Computed values

PBEsol run on alpha-Al finished: mean atomic volume = 16.2 Å3/atom [experiment: volume 16.41 Å³/atom (diffraction)]
r2SCAN run on rubidium nickel phosphide Rb₂NiP₂ (space group Cmcm) finished: mean atomic volume = 26.9 Å3/atom
PET-MAD-S 1.6 (machine-learned potential) run on Ruddlesden-Popper Ba₂SnO₄ (space group I4/mmm), at 3 GPa finished: mean atomic volume = 16.0 Å3/atom [experiment: Ba2SnO4 (I4/mmm) at ambient pressure: volume 16.17 Å³/atom (diffraction)]
r2SCAN run on anti-CdI2-type Ta₂C finished: mean atomic volume = 13.8 Å3/atom [experiment: volume 13.77 Å³/atom (293 K, diffraction)]
SCAN run on zinc-blende AlSb, +1.5% axial strain in the [001] direction finished: mean atomic volume = 29.6 Å3/atom [experiment: unstrained AlSb (F-43m): volume 28.86 Å³/atom (diffraction)]
r2SCAN+rVV10 run on BeBr2 (space group Ibam) finished: mean atomic volume = 26.2 Å3/atom [experiment: volume 26.77 Å³/atom (diffraction)]
PBE run on YNi2Al3 (space group P6/mmm) finished: mean atomic volume = 16.0 Å3/atom
PET-MAD-S 1.6 (machine-learned potential) run on B₄Sb₃P (space group P4̄3m) finished: mean atomic volume = 16.2 Å3/atom
r2SCAN+D4 run on TaSiTeI₇ (space group C2/m) finished: mean atomic volume = 39.8 Å3/atom
r2SCAN+U run on potassium thallium iron fluoride KTl₂FeF₆ (space group C2/m) finished: mean atomic volume = 17.4 Å3/atom
r2SCAN+rVV10 run on LiBePO₄ (space group Pna2₁) finished: mean atomic volume = 9.8 Å3/atom
rev-vdW-DF2 run on Ge₄SSe₂Te (space group Pm) finished: mean atomic volume = 24.3 Å3/atom
PBE run on zinc-blende CdTe (space group F-43m) finished: mean atomic volume = 36.3 Å3/atom [experiment: volume 34.01 Å³/atom (diffraction)]
PBE run on tin tungsten oxide Sn₃WO₆ (space group R3) finished: mean atomic volume = 18.3 Å3/atom
PBEsol run on beta-LiAl (space group Fd-3m), at 10 GPa finished: mean atomic volume = 13.6 Å3/atom
r2SCAN+rVV10 run on AgIn₂AsSe₂ (space group I4̄m2) finished: mean atomic volume = 27.8 Å3/atom
r2SCAN run on Pt₄TeSe₃ (space group P4̄2m) finished: mean atomic volume = 22.9 Å3/atom
SCC-DFTB (tight binding) run on hexagonal diamond Si finished: mean atomic volume = 20.4 Å3/atom [experiment: Si (Fd-3m): volume 20.02 Å³/atom (298 K, diffraction)]
LDA run on WC-type NbN, +2% axial strain in the [112̄0] direction finished: mean atomic volume = 10.6 Å3/atom [experiment: unstrained NbN (P-6m2): volume 10.44 Å³/atom (diffraction)]
PET-OMAD-S (machine-learned potential) run on pyrite-type RuSe₂ finished: mean atomic volume = 17.2 Å3/atom [experiment: volume 17.41 Å³/atom (diffraction)]
optB88-vdW run on lithium fluoride LiF (space group Fm3̄m) finished: mean atomic volume = 8.2 Å3/atom [experiment: volume 8.17 Å³/atom (diffraction)]
PET-OMAD-S (machine-learned potential) run on tin sulfide SnS (space group P4₂/mmc) finished: mean atomic volume = 25.0 Å3/atom [experiment: SnS (Pnma): volume 24.31 Å³/atom (diffraction)]
r2SCAN run on nickel beryllium silicide Ni₂BeSi₂ (space group I4/mmm) finished: mean atomic volume = 10.9 Å3/atom
r2SCAN run on PbBiFeSe4 (space group Imm2) finished: mean atomic volume = 27.1 Å3/atom